Computed values

DFT-r2SCAN run on SnO (Pca21, orthorhombic) finished: effective mass of electrons = 0.50 m0
DFT-PBEsol run on SrPaN2 (P63/mmc) finished: theoretical density = 8.78 g/cc, electronic density of states at the Fermi level N(E_F) = 0.62 per eV per atom
DFT-HSE06 run on ringwoodite (Mg2SiO4) finished: calculated bandgap energy = 6.99 eV; vs experiment: Mg2SiO4 (forsterite, Pnma): band gap 8.4 eV (single crystal)
DFT-r2SCAN run on PdNi2Mn3As3 (I-4m2, tetragonal) finished: modulus of elasticity in shear = 36 GPa, modulus of elasticity = 98 GPa
r²SCAN+rVV10 run on ordered KNaSe1.5S1.5 (P1, triclinic) finished: frequency of the softest optical mode at the Brillouin-zone center = 53 cm^-1, ω_max(Γ) with LO–TO splitting = 367 cm^-1
DFT-PBE run on antifluorite Rb2S (Fm-3m, cubic) finished: effective mass of electrons = 0.34 m0
DFT-r2SCAN run on MnZnF6 (R-3, rhombohedral) finished: site magnetic moment (max.) = 2.44 μ_B, J_s = 0.37 T, energy of the lowest non-ferromagnetic order relative to the ferromagnetic state = 1 meV per magnetic atom; vs experiment: saturation moment per atom 0.359 μB (LiSbF6 type, 4.2 K, magnetization vs 1/H)
DFT-r2SCAN run on HfSiC2 (R3m), +2% uniaxial strain along [0001] finished: average volume per atom = 13.2 Å³ per atom
Tersoff (force field) run on zinc-blende GaAs (F-43m), +1.2% uniaxial strain along [110] finished: average volume per atom = 22.7 Å³ per atom; vs experiment: unstrained GaAs (F-43m): volume 22.59 Å³/atom (diffraction)
DFT-PBEsol run on MgB2TiO6 (R-3) finished: calculated width of the largest electronic gap close to E_F = 2.971 eV, calculated occupied-unoccupied gap = 2.971 eV
DFT (LDA) run on TaNbGe (P3m1) finished: formation energy = 0.01 eV/atom
DFT-r2SCAN run on Cu2CsF7 (I4/mmm, tetragonal) finished: theoretical density = 4.60 g/cc, decomposition energy (negative if stable) = 10 meV atom⁻¹, atomisation energy per atom = 3.44 eV/atom